{"formula": "Sr₀.₃₇₅Ca₀.₆₂₅SnO₃", "sg": "No. 62", "case": "disordered solid solution", "xc": "r2SCAN", "average Ca–O bond length [Å]": 2.56, "average Sr–O bond length [Å]": 2.63}
{"formula": "Ca5Mg3", "sg": "Cmmm", "xc": "r2SCAN", "Drude plasma frequency [eV]": 3.29, "root mean square (RMS) electron velocity on the Fermi surface [×10⁵ m/s]": 3.91, "electrical resistivity times electron MFP [×10⁻¹⁶ Ω m²]": 19.6, "lowest free-carrier plasma energy [eV]": 3.08, "largest principal value of ωp [eV]": 3.45, "resistivity–mean free path product along the best axis [×10⁻¹⁶ Ω m²]": 18.0}
{"formula": "β-Ga1.25Al0.75O3/β-Ga1.5Al0.5O3 heterojunction grown on β-Ga1.25Al0.75O3(010)", "xc": "a dielectric-dependent hybrid with spin–orbit coupling", "remark": "this method failed a lab check: barrier for holes", "VBO (β-Ga1.25Al0.75O3 − β-Ga1.5Al0.5O3) [eV]": -0.0505}
{"formula": "K₃Pu₂TiS₆", "sg": "No. 12", "xc": "r2SCAN shifted to the HSE06 gap", "calculated absorption onset energy minus bandgap [eV]": 0.37, "direct absorption onset at α = 10 μm⁻¹ [eV]": 2.27, "direct absorption coefficient at 589 nm [per μm]": 5.6, "maximum theoretical PV efficiency for a 0.5-micrometer-thick absorber (direct absorption only) [%]": 17.6}
{"formula": "RhGeTe", "sg": "No. 61", "case": "point defect Br_Te", "xc": "r2SCAN with HSE06 band edges", "remark": "further charges may be stable", "ε(+1/0) − Ev [eV]": 0.65, "Ec − ε(+1/0) [eV]": 0.01}
{"formula": "Li₂SnMoO₆", "sg": "No. 146", "xc": "r2SCAN+U", "calculated smallest valence-to-conduction band separation at the same k-point [eV]": 2.93}
{"formula": "La₄Se₃", "sg": "No. 166", "xc": "r2SCAN+rVV10", "calculated band gap Eg [eV]": 0.00}
{"formula": "ordered Mg₀.₄Cd₀.₆Te₀.₂S₀.₈", "sg": "No. 119", "xc": "r2SCAN", "r2SCAN phonon thermal conductivity in the a direction at 300 K from Boltzmann transport theory [W/(m·K)]": 5.49, "phonon thermal conductivity along b at 300 K from r²SCAN Boltzmann transport calculations [W/(m·K)]": 5.49, "lattice contribution to the c-axis thermal conductivity at 300 K from Boltzmann transport theory at the r2SCAN level [W/(m·K)]": 2.15, "phonon mean-free-path at a normalised accumulated thermal conductivity of 0.5 at 300 K (Peierls–Boltzmann equation, r²SCAN) [nm]": 38.0, "κL (avg., isotopically pure, 300 K, r2SCAN-BTE) [W/(m·K)]": 4.49, "four-phonon (4ph) share of scattering among the phonons responsible for heat transport at 300 K from the Peierls–Boltzmann equation in r2SCAN [%]": 19.0}
{"formula": "zircon-type yttrium arsenate", "xc": "r2SCAN", "lattice parameter a [Å]": 7.070, "c-axis lattice parameter [Å]": 6.301, "experiment": "a = 7.039, c = 6.272 Å (chernovite, single crystal)"}
{"formula": "W3TeS5", "sg": "Cmc21", "xc": "r2SCAN+rVV10", "ρ [g/cm³]": 7.92, "E_compound − E_competing phases [meV per atom]": 21, "cohesive energy (E_coh) [eV per atom]": 5.55}
{"formula": "Sr₃TaP₃O", "sg": "No. 62", "xc": "r2SCAN+rVV10", "elastic tensor component C11 [GPa]": 105, "elastic tensor component C12 [GPa]": 27.9, "elastic tensor component C13 [GPa]": 22.6, "elastic tensor component C22 [GPa]": 120, "elastic tensor component C23 [GPa]": 36.2, "elastic tensor component C33 [GPa]": 91.4}
{"formula": "Ni9Pd2Pt", "sg": "P4/mmm", "xc": "r2SCAN", "magnetic moment on the palladium atom [Bohr magnetons]": 0.30, "magnetic moment on the platinum atom [Bohr magnetons]": 0.38}
{"formula": "FeCrO₃", "sg": "No. 12", "xc": "HSE06", "calculated smallest valence-to-conduction band separation at the same k-point [eV]": 3.65, "ρ [g/cm³]": 4.82, "E_compound − E_competing phases [meV per atom]": 20, "experiment": "FeCrO3 (alloy, R-3c): band gap 1.67 eV (diffuse reflectance at room temperature); FeCrO3 (R-3c): density 5 g/cm³"}
{"formula": "HfNbNiSi2", "sg": "C2/m", "case": "neutral Hf interstitial, 30-atom cell", "xc": "r2SCAN+SOC", "density of electronic states g(E) within roughly 0.4 eV on either side of the Fermi level [states/eV per atom]": 0.423}
{"formula": "HfWMn", "sg": "No. 74", "xc": "r2SCAN", "Drude plasma frequency [eV]": 3.00, "root mean square (RMS) electron velocity on the Fermi surface [×10⁵ m/s]": 3.61, "electrical resistivity times electron MFP [×10⁻¹⁶ Ω m²]": 20.3, "lowest free-carrier plasma energy [eV]": 1.70, "largest principal value of ωp [eV]": 3.49, "resistivity–mean free path product along the best axis [×10⁻¹⁶ Ω m²]": 15.0}
{"formula": "BiSc₆Se₄", "sg": "No. 63", "xc": "r2SCAN", "formation energy of the most stable exchange antisite pair [eV]": 3.27}